formula, symmetry, system, method, remark, result, measured
Ba1 Cu1 La1 S4, "I4mm, No. 107", -, DFT-PBEsol, -, volume 21.5 Å³ per atom, -
NaFeHfS3, P-1, -, DFT-r2SCAN, -, distance to the convex hull 41 meV/atom; cohesive energy 4.86 eV per atom; crystallographic density Dx 4.90 g/cm³; spin-orbit-corrected formation energy per atom -1.360 eV per atom, -
C12H14N4O2, "P21/c, No. 14", at 1.5 GPa, HSE06+D3, -, lattice parameter along the a axis 8.106 angstrom; lattice parameter b 8.102 angstrom; c lattice constant 9.135 angstrom; crystallographic density Dx 1.577 g/cm³; ⟨dNN⟩ 1.149 angstrom; minimum first-shell coordination distance d_min of C 1.077 angstrom, "C12H14N4O2 (P21/c): a = 8.165, b = 8.7 Å (288 K, X-ray diffraction, on the paper's own axes)"
Fe1 P2 Ru1 Y1, "I-4m2, No. 119", -, DFT-r2SCAN, "metallic, and in good metals electrons carry most of the heat", Pugh's ductility index (B/G) 1.48; speed of sound (longitudinal) 6.64 km/s; transverse speed of sound 3.96 km/s; average speed of sound 4.38 km/s; characteristic Debye temperature Θ 533 K; amorphous limit of the lattice thermal conductivity 1.3 W/m·K, -
B2 Ba2 Mg1 S6, "C2/m, No. 12", -, DFT-r2SCAN, -, hole effective mass along b 0.43 m_e; effective mass of holes at 3° to the a-axis 0.94 m_e; hole effective mass at 3° from the normal to the ab plane 33 m_e, -
C6H10CdN4O8S2, "P21/c, No. 14", -, r2SCAN+rVV10, -, density of states effective mass of holes 7.3 m_e; effective valence band density of states (300 K) 5e+20 cm^-3; ΔE(VB1–VB2) 0.00 eV, -
F3 Rh1, "Fd-3m, No. 227", -, DFT-r2SCAN, -, ε(0) 4.6, -
B1 Ni4 Tm1, "P6/mmm, No. 191", -, DFT-r2SCAN, "metallic, and in good metals electrons carry most of the heat", Pugh's ductility index (B/G) 2.09; speed of sound (longitudinal) 5.54 km/s; transverse speed of sound 2.99 km/s; average speed of sound 3.34 km/s; characteristic Debye temperature Θ 436 K; amorphous limit of the lattice thermal conductivity 1.2 W/m·K, -